BaRh4Ge6 (I-42m) was studied in r²SCAN, where its volume equals 18.4 Å³ per atom.

triclinic Rb3HS (P-1, #2) was studied in r2SCAN+rVV10, where its volume equals 33.4 Å³ per atom.

trigonal Ni10Re2O17 (P-3, #147) was studied in r2SCAN+U, where its volume equals 11.5 Å³ per atom.

tetragonal ordered AlP0.8As0.2 (I-4m2, #119) was studied in PET-OMAD-S (machine-learned potential), where its volume equals 20.9 Å³ per atom.

trigonal GaGeO3 (P-31m, #162) (-3.6% uniaxial strain along [11-20]) was studied in LDA, where its volume equals 11.9 Å³ per atom.

rhombohedral In4SnS8 (R3m, #160) was studied in r2SCAN+rVV10, where its volume equals 23.4 Å³ per atom.

Within r2SCAN+D3(BJ), C2N2S2Se (Pnma) (+2.4% biaxial strain in the (001) plane) is found to have a volume of 19.6 Å³ per atom. In the lab, unstrained C2N2S2Se (Pnma) shows a volume of 20.37 Å³/atom (diffraction).

Within r²SCAN, tetragonal FeCo4Ir15 (P4/mmm, #123) is found to have a volume of 13.6 Å³ per atom.

Within r2SCAN+rVV10, Rb3SbSe4 (I-43m) is found to have a volume of 34.7 Å³ per atom.

orthorhombic Ca2MgS3 (Immm, #71) was studied in SevenNet-0 (machine-learned potential), where its volume equals 21.6 Å³ per atom.

triclinic C18H36F6N4NiO6S4 (P-1, #2) was studied in r2SCAN+rVV10, where its volume equals 8.8 Å³ per atom.

monoclinic Sr5GeAs2 (P21/c, #14) (no spin) was studied in r²SCAN, where its volume equals 34.5 Å³ per atom.

orthorhombic TiPd3 (Pmmn, #59) (-1.5% biaxial strain in the (001) plane) was studied in r²SCAN, where its volume equals 14.7 Å³ per atom. Measurements on unstrained TiPd3 (Pm-3m) find a volume of 13.94 Å³/atom (diffraction).

Within r²SCAN, orthorhombic SrLaAu3 (Cmcm, #63) is found to have a volume of 26.9 Å³ per atom.

Within r²SCAN, tetragonal Co2ZnAl (P4/mmm, #123) is found to have a volume of 11.5 Å³ per atom.

tetragonal TiVMn2 (P4/mmm, #123) was studied in r²SCAN, where its volume equals 13.4 Å³ per atom.